{"compound": "CdO7P2Tl2", "space_group": "C2/c", "method": "r²SCAN", "energy above hull [meV/atom]": 0.0, "cohesive energy [eV/atom]": 4.61, "density [g/cm³]": 6.56, "formation energy with spin-orbit coupling [eV/atom]": -1.923}
{"compound": "CMg2NTi4", "space_group": "P-3m1", "method": "HSE06", "lowest optical phonon at the zone centre (negative if imaginary) [cm⁻¹]": 60.72}
{"compound": "LiSe", "space_group": "Cmce", "method": "PBEsol", "lowest optical phonon at the zone centre (negative if imaginary) [cm⁻¹]": -61.24}
{"compound": "Sc3ZrGa12", "space_group": "P4/mmm", "system": "Nb substituting for Sc (site 2 of 2), 1 in 6", "method": "BEEF-vdW", "remark": "doubtful: it includes the strain energy of another functional's geometry", "substitution energy [eV]": 1.4}
{"compound": "NiPd5", "space_group": "P4/mmm", "method": "r²SCAN", "unscreened plasma energy of free electrons [eV]": 6.17, "least unscreened plasma energy over polarisations [eV]": 5.62, "lowest plasmon [eV]": 7.88, "plasmonic quality −ε1/ε2 at 633 nm": 0.89, "sunlight absorbed by an opaque piece [%]": 25, "daylight through a 10 nm film [%]": 23}
{"compound": "RbEu2F8", "space_group": "C2/m", "method": "r²SCAN", "remark": "without LO-TO splitting", "highest zone-center phonon frequency [cm⁻¹]": 397}
{"compound": "P-3m1 CaMg2Sb2(0001) on Fd-3m Si(110), fit 3", "method": "r²SCAN+rVV10 with HSE06 band edges", "valence offset (film less substrate) [eV]": 0.194, "conduction offset (film less substrate) [eV]": 0.253}
{"compound": "AgAlMg2Te4", "space_group": "I-42m", "method": "ensemble Monte Carlo (on r²SCAN's valleys corrected by HSE06)", "mean velocity of electrons over their first 50 nm at 20 kV/cm [10⁷ cm/s]": 0.93, "drift velocity of electrons at 20 kV/cm [10⁷ cm/s]": 1.155}
{"compound": "RbF(100)/orthorhombic BaTiO3(100)", "method": "r²SCAN+rVV10 with HSE06 band edges", "valence offset (film less substrate) [eV]": -2.55, "conduction offset (film less substrate) [eV]": 1.68}
{"compound": "monoclinic HfO2", "method": "r²SCAN", "lowest optical phonon at the zone centre (negative if imaginary) [cm⁻¹]": 113.0, "mean electronic relative permittivity": 4.541, "long-wavelength refractive index (mean over directions)": 2.131, "measured": "HfO2 (monoclinic, P21/c): refractive index = 2.01 (film, at 550 nm, spectroscopic ellipsometry); HfO2 (phase not stated): electronic permittivity = 4 (from refractive index squared)"}
{"compound": "Be3Cs4O5", "space_group": "C2/c", "method": "r²SCAN shifted to the HSE06 gap", "refractive index at long wavelengths": 1.75, "electronic permittivity": 3.07, "refractive index at 589 nm": 1.78, "birefringence at long wavelengths": 0.029, "birefringence at 589 nm": 0.035, "Abbe number": 40}
{"compound": "BiBr8Na2Sn", "space_group": "P2/m", "method": "HSE06", "sizes of the largest moments within atomic spheres (Sn) [μB]": 0.22, "sizes of the largest moments within atomic spheres (Br) [μB]": 0.11}
{"compound": "FeGePrSi", "space_group": "Amm2", "system": "ε = -3% along [001], all other strain components zero", "method": "r²SCAN", "remark": "doubtful", "net magnetic moment [μB per atom]": 0.6}
{"compound": "CoCu5Pt", "space_group": "R3m", "system": "-2.4% biaxial strain parallel to (0001)", "method": "r²SCAN", "strain normal to the (0001) plane [%]": 1.593}
{"compound": "F6HfMg", "space_group": "R-3", "system": "conduction-band electrons", "method": "HSE06 + spin-orbit coupling", "Seebeck coefficient at 900 K (doping 1e+18 per cm³) [μV/K]": -861, "Seebeck coefficient at 900 K (doping 1e+19 per cm³) [μV/K]": -663}
{"compound": "In4SeTe3", "space_group": "Pmn2_1", "method": "r²SCAN+rVV10", "mean Bader basin volume (In) [Å³]": 28.5, "mean Bader basin volume (Te) [Å³]": 46.0, "mean Bader basin volume (Se) [Å³]": 36.5}
{"compound": "Co4Ni8Rh", "space_group": "C2/m", "method": "r²SCAN", "net magnetic moment [μB per atom]": 1.1}
{"compound": "B4Rh6ScSr", "space_group": "Pmmm", "method": "r²SCAN", "site moments (Sc) [μB]": 0.21}
{"compound": "buckhornite (AuBiPb2S3Te2)", "method": "r²SCAN+rVV10", "mean phonon frequency (Pb) [cm-1]": 55, "mean phonon frequency (Bi) [cm-1]": 70, "mean phonon frequency (Au) [cm-1]": 95, "mean phonon frequency (Te) [cm-1]": 98, "mean phonon frequency (S) [cm-1]": 196}
{"compound": "SrO(100)/BaO(100), lattice match 2", "method": "r²SCAN+rVV10 with HSE06 band edges", "valence offset (film less substrate) [eV]": -0.929, "conduction offset (film less substrate) [eV]": 0.619}
{"compound": "SbPbF7", "space_group": "P-1", "method": "HSE06+BSE", "binding energy of the lowest direct exciton [eV]": 1.140, "refractive index at 589 nm with excitons": 1.781}
{"compound": "film of crystalline VC on amorphous HfO2, with 2 interfacial O atoms per nm²", "method": "r²SCAN with HSE06 band edges", "remark": "a learned potential made the glass; doubtful", "hole barrier [eV]": 2.761}
{"compound": "Ca4GaRh", "space_group": "C2/c", "method": "r²SCAN", "width of hyperbolic range [eV]": 0.00, "mean interband ε2 from 800 to 2500 nm": 39}
{"compound": "O4RhSb(100) surface", "space_group": "I4_1md", "system": "outermost layer O, subsurface RhSbO2", "method": "r²SCAN", "tensile surface stress averaged over directions [N/m]": 0.5}